Ta2WGe6 [C222] | GGA-PBEsol (remark: without LO-TO splitting) | highest zone-center phonon: 259 cm⁻¹
RbZnPO4 [P21] | r²SCAN (remark: without LO-TO splitting) | highest zone-center phonon: 1111 cm⁻¹
ScHfZnSn [P4mm] | GGA-PBEsol (remark: without LO-TO splitting) | highest zone-center phonon: 203 cm⁻¹
Ca2Rh3Ni [R-3m], +1% uniaxial strain along [1-100] | PET-OMat-S (machine-learned potential) (remark: without LO-TO splitting) | highest zone-center phonon: 250 cm⁻¹
CdPSeS2 [C2/m] | PET-OMat-S+D3(BJ) (machine-learned potential) (remark: without LO-TO splitting) | highest zone-center phonon: 544 cm⁻¹
zincblende ZnTe, +0.8% axial strain in the [111] direction | r²SCAN (remark: without LO-TO splitting) | highest zone-center phonon: 175 cm⁻¹; vs expt.: unstrained ZnTe (zinc blende, F-43m): highest zone-centre phonon = 177 cm⁻¹ (single crystal, 300 K, off-resonance Raman)
Li2Mg2Si4O11 [P-1] | r²SCAN (remark: without LO-TO splitting) | highest zone-center phonon: 1148 cm⁻¹
Rh4AgLi [Pmmm] | r²SCAN (remark: without LO-TO splitting) | highest zone-center phonon: 524 cm⁻¹
RuIn3 [P42/mnm], biaxially strained by +1.2% in the (110) plane | r²SCAN (remark: without LO-TO splitting) | highest zone-center phonon: 250 cm⁻¹
AgRu2(P2O7)2 [P-1] | r²SCAN (remark: without LO-TO splitting) | highest zone-center phonon: 1145 cm⁻¹
Al2Se2Te [I41md] | GGA-PBEsol (remark: without LO-TO splitting) | highest zone-center phonon: 427 cm⁻¹
ThTeF2 [Pmmn] | SevenNet-0+D3(BJ) (machine-learned potential) (remark: without LO-TO splitting) | highest zone-center phonon: 363 cm⁻¹